Calculated properties

| compound | symmetry | system | expt. | method | remark | result |
|---|---|---|---|---|---|---|
| Fe$_{2}$Ni$_{9}$Sb | P$\bar{3}$m1 | - | - | r2SCAN | - | calculated density 9.19 g/cm³; E$_{compound}$ − E$_{competing}$ phases 44 meV atom⁻¹; cohesive energy 4.57 eV per atom; N(E$_{F}$) 0.68 per eV per atom |
| Hf$_{2}$ZnSi | P2$_{1}$/m | - | - | r2SCAN | - | shortest Zn–Si distance 2.42 angstrom; shortest Hf–Si distance 2.73 angstrom |
| Nb$_{2}$PdSe$_{5}$ | C2/m | - | - | r2SCAN | - | worst-axis ρ$_{0λ}$ 111 ×10⁻¹⁶ Ω m² |
| Y2Zn2In | Cmmm | - | - | r2SCAN | - | bandwidth of hyperbolic dispersion 0.00 eV; avg. Im ε$_{inter}$ for λ from 800 to 2500 nm 28 |
| Sr$_{2}$CoGaO$_{5}$ | Cmc2$_{1}$ | - | - | r2SCAN+U shifted to the HSE06 gap | - | refractive index extrapolated to infinite wavelength 1.97; ε$_{∞}$ 3.87; refractive index at 589 nm 2.03; birefringence in the long-wavelength limit 0.094; birefringence at 589 nm 0.106; V-number 18 |
| NiPd5Pt6 | Immm | - | - | HSE06 | - | theoretical electronic band gap 0.0 eV |
| RuZn$_{3}$ | Pm$\bar{3}$m | - | - | r2SCAN | - | stiffness matrix element C$_{11}$ 213 GPa; stiffness matrix element C$_{12}$ 133 GPa; stiffness matrix element C$_{44}$ 98.8 GPa |
| KAsF6 | R-3m | - | - | r2SCAN | - | average Bader volume of K 19.2 Å^3; average Bader volume of As 5.0 Å^3; average Bader volume of F 14.7 Å^3 |
| Y6Ir5Ag | Immm | - | - | r2SCAN | - | stiffness matrix element C$_{44}$ 50.4 GPa; stiffness matrix element C$_{55}$ 33.5 GPa; stiffness matrix element C$_{66}$ 49.9 GPa |
| ordered CaGa$_{0.2}$Al$_{0.8}$Si | P$\bar{6}$m2 | - | - | r2SCAN | - | Ga 4s PDOS per atom integrated over occupied states 1.1; centroid of the occupied Ga 4s PDOS (E$_{F}$ = 0) -7.90 eV; Ga 4p PDOS per atom integrated over occupied states 2.7; centroid of the occupied Ga 4p PDOS (E$_{F}$ = 0) -3.67 eV; Al 3p PDOS per atom integrated over occupied states 2.5; centroid of the occupied Al 3p PDOS (E$_{F}$ = 0) -3.53 eV |
| Sb$_{2}$Br$_{9}$ | P$\bar{3}$m1 | - | - | r2SCAN+rVV10 | - | energy of exfoliation 7.1 meV Å⁻²; E$_{exf}$ 31 meV atom⁻¹; monolayer DOS at E$_{F}$ 0.20 per eV per atom; single-layer work function Φ 7.12 eV; overall nucleus-to-nucleus thickness of the 2D sheet 6.05 angstrom |
| HfZrSeS5 | Pm | - | - | r2SCAN+rVV10 and r2SCAN | signs depend on the cell's orientation | piezoelectric coefficient d$_{31}$ 0.1 pC/N; piezoelectric coefficient d$_{32}$ -0.1 pC/N; piezoelectric coefficient d$_{33}$ 1.5 pC/N; piezoelectric coefficient d$_{35}$ -0.9 pC/N |
| elpasolite Cs$_{2}$NaBiCl$_{6}$ | - | - | optical gap 3.42 eV (UV-vis absorption) | G0W0@r2SCAN | - | G₀W₀ onset energy for fast impact ionization by hot electrons 9.26 eV; theoretical G₀W₀ QP energy gap taken as input to the ionization rates 6.16 eV; onset energy of fast impact ionization for holes (G0W0) 9.2 eV; electron lifetime τ(E$_{c}$ + 15 eV) from G_0W_0 1.66 fs |
| ordered Ga$_{0.75}$Al$_{0.25}$Sb | P$\bar{4}$3m | electron carriers | - | HSE06 + spin-orbit coupling | - | 900 K Seebeck coefficient when doped to 1e+18 carriers per cubic centimeter -520 μV K⁻¹; 900 K Seebeck coefficient when doped to 1e+19 carriers per cubic centimeter -355 μV K⁻¹; 900 K Seebeck coefficient when doped to 1e+20 carriers per cubic centimeter -186 μV K⁻¹; 900 K Seebeck coefficient when doped to 1e+21 carriers per cubic centimeter -94 μV K⁻¹ |
| Au$_{2}$SbP$_{2}$ | C2/m | - | - | r2SCAN | - | stiffness matrix element C$_{46}$ 3.7 GPa |
| high-temperature Y(BH$_{4}$)$_{3}$ | - | $\mathrm{Si_{B}}$, assuming phase equilibrium with the bulk decomposition products | - | r2SCAN with HSE06 band edges | - | formation energy in the +1 charge state with the Fermi level at the valence band maximum -1.82 eV; formation energy in the 0 charge state with the Fermi level at the valence band maximum 2.89 eV; formation energy in the -1 charge state with the Fermi level at the valence band maximum 7.97 eV |